DFT results

formula  symmetry  case  theory  remark  result  experiment
Ba2FeNi3P8  P-4m2, no. 115  -  SevenNet-l3i5 (machine-learned potential)  -  bulk modulus 93 GPa  -
glassy Ag–Te–Se (20 at.% Ag, 66 at.% Te and 14 at.% Se)  -  -  r²SCAN+rVV10  a learned potential made the glass  density 6.382 g/cm³; Young's modulus 29.160 GPa; mean coordination 3.413; mean bond length 2.820 Å; formation energy 0.057 eV/atom  -
NbS2 (niobium(IV) sulfide)  P6_3/mmc, no. 194  -  LDA (VWN)  -  density of states within about 0.4 eV of the Fermi level 0.600 states/eV per atom  -
YIn3/diamond (001) Schottky junction  -  -  r2SCAN  -  interface energy 4.27 J/m²  -
Li4AmSb2  R-3m  -  r2SCAN  -  mean Bader charge (Li) 0.86 e; mean Bader charge (Am) 1.19 e; mean Bader charge (Sb) -2.31 e  -
TaVO4  P2_1/c, no. 14  -  r²SCAN+U  -  electron density of states mass 3.2 m_e; effective density of conduction states at 300 K 1.5e+20 per cm³; distance to the next conduction band of its spin 0.50 eV; hole mass 7.0 m_e; hole density of states mass 9.1 m_e; effective density of valence states at 300 K 6.8e+20 per cm³  -
Na2Mn2TiS6  C2/m, no. 12  -  r2SCAN  -  energy above hull 1 meV/atom; cohesive energy 4.06 eV/atom; density 2.99 g/cm³  -
PbAl2TiO6  C2/c  (001) surface, 5.5 Å film  r2SCAN  -  calculated band gap 3.4 eV  -
C8H40N4O16P4  P2_1/c, no. 14  -  r²SCAN+rVV10  -  shear modulus 12.3 GPa; Young's modulus 31.2 GPa; Poisson ratio 0.26; density 1.65 g/cm³; hydrostatic bulk modulus 21.6 GPa; universal anisotropy index 0.44  -
Mn3Si  Fm-3m  -  r2SCAN  -  volume 11 Å³ per atom  volume 11.71 Å³/atom (diffraction)
LiPuI4  P2/m, no. 10  -  r²SCAN+rVV10  -  cohesive energy 3.24 eV/atom; density 5.52 g/cm³; formation energy with spin-orbit coupling -1.354 eV/atom  -
AgGa2AsSe2  I-4m2  at 300 K  r²SCAN+rVV10  -  frequency below which heat is carried (50%) 56 cm-1; frequency below which heat is carried (90%) 148 cm-1  -
BiSb3Te6  R-3m, no. 166  Te(Sb) center  HSE06  further charges may be stable  transition level above valence band (+1/-1) 0.34 eV; transition level below conduction band (+1/-1) 0.18 eV  -
Al2GeSe  I-42d, no. 122  ε_biax = +1% in the (001) plane  PBEsol  doubtful  static dielectric constant 14  -
InB4Sb5  Cm, no. 8  -  TM  -  density of states within about 0.4 eV of the Fermi level 0.118 states/eV per atom  -
Cu3AlSiSe5  Cc, no. 9  -  HSE06  -  calculated band gap 0.6 eV  -
TiPdGe  Pnma, no. 62  ε_biax = -1.5% in the (100) plane  PBEsol  -  volume 15 Å³ per atom  unstrained TiPdGe (P-62m): volume 15.52 Å³/atom (293 K, diffraction)
Na2PbP4O12  P4/nbm  -  r2SCAN  -  electrons per atom (filled shells, Pb 6s) 1.9; band centre from the valence band top (filled shells, Pb 6s) -4.17 eV; electrons per atom (filled shells, Pb 6p) 0.8; band centre from the valence band top (filled shells, Pb 6p) -4.01 eV; electrons per atom (filled shells, P 3p) 1.2; band centre from the valence band top (filled shells, P 3p) -5.81 eV  -
Ba3Rh(CN)3  P6_3/m, no. 176  -  HSE06  -  calculated band gap 1.0 eV  -
rucklidgeite (PbBi2Te4)  -  -  r²SCAN+rVV10  -  lattice thermal conductivity along a at 300 K by the Boltzmann equation in r2SCAN 1.53 W/(m K); lattice thermal conductivity along b at 300 K by the Boltzmann equation in r2SCAN 1.53 W/(m K); lattice thermal conductivity along c at 300 K by the Boltzmann equation in r2SCAN 0.73 W/(m K); free path beyond which half of the heat is carried at 300 K by the Boltzmann equation in r2SCAN 20.0 nm; mean lattice thermal conductivity with one isotope of each element at 300 K by the Boltzmann equation in r2SCAN 1.27 W/(m K); share of the heat-carrying phonons' scattering that is by four-phonon collisions at 300 K by the Boltzmann equation in r2SCAN 10.2 %  -
Ce2EuS2F4  I4/mmm, no. 139  -  r2SCAN  -  net magnetic moment 1.0 μB per atom  -
Sc5ZrAg4  P4/mmm, no. 123  -  r2SCAN  -  volume 21 Å³ per atom  -
CuZn2WO6  P1, no. 1  -  r2SCAN  -  shear modulus 50.0 GPa; Young's modulus 130 GPa; Poisson ratio 0.30; density 7.15 g/cm³; hydrostatic bulk modulus 74.4 GPa; universal anisotropy index 3.4  -
MnCrVS4  Cm  -  r2SCAN  -  mean phonon frequency 234 cm-1; Debye temperature of the mean phonon frequency 449 K; widest phonon gap 0 cm-1; zero point energy 43.5 meV/atom; isochoric specific heat at 298 K 0.544 J/(g K)  -
rutile CrO2  P42/mnm  -  PBE+U  -  calculated band gap 0.0 eV  -
La2PdInO6  P21/c  -  r2SCAN  -  field gradient Vzz (La) -10.9 ×10²¹ V/m²; field gradient's asymmetry (La) 0.20; quadrupole coupling size (La) 54.5 MHz; highest NQR line (La) 11.6 MHz; field gradient Vzz (In) -10.8 ×10²¹ V/m²; field gradient's asymmetry (In) 0.68  -
Ru2MnAl  Fm-3m, no. 225  -  r2SCAN  -  calculated band gap 0.0 eV  -
Th3Pt  Cmcm, no. 63  -  r2SCAN  -  absorption of a small sphere in water (400 to 700 nm) 12 μm²/μm³; absorption of a small sphere in water (700 to 1350 nm) 2.8 μm²/μm³  -
CuFe2(AsO4)2(OH)2  P-1, no. 2  -  r²SCAN+U  -  shear modulus 44.6 GPa; Young's modulus 111 GPa; Poisson ratio 0.24; density 4.34 g/cm³; hydrostatic bulk modulus 65.9 GPa; universal anisotropy index 0.82  -
Sr2CaPd2Pt7  R-3m, no. 166  -  r2SCAN  -  field gradient Vzz (Sr) 0.15 ×10²¹ V/m²; field gradient's asymmetry (Sr) 0.00; quadrupole coupling size (Sr) 1.13 MHz; highest NQR line (Sr) 0.188 MHz; field gradient Vzz (Ca) 2.68 ×10²¹ V/m²; field gradient's asymmetry (Ca) 0.00  -
LiZn2GaS4  I-42m  -  r2SCAN  -  mean electron effective mass 0.25 electron masses  -
Ti2VAuC  P4/mmm  -  r2SCAN  -  quadrupole coupling size (V) 14.1 MHz; highest NQR line (V) 3.01 MHz; field gradient Vzz (C) -0.63 ×10²¹ V/m²; field gradient's asymmetry (C) 0.11  -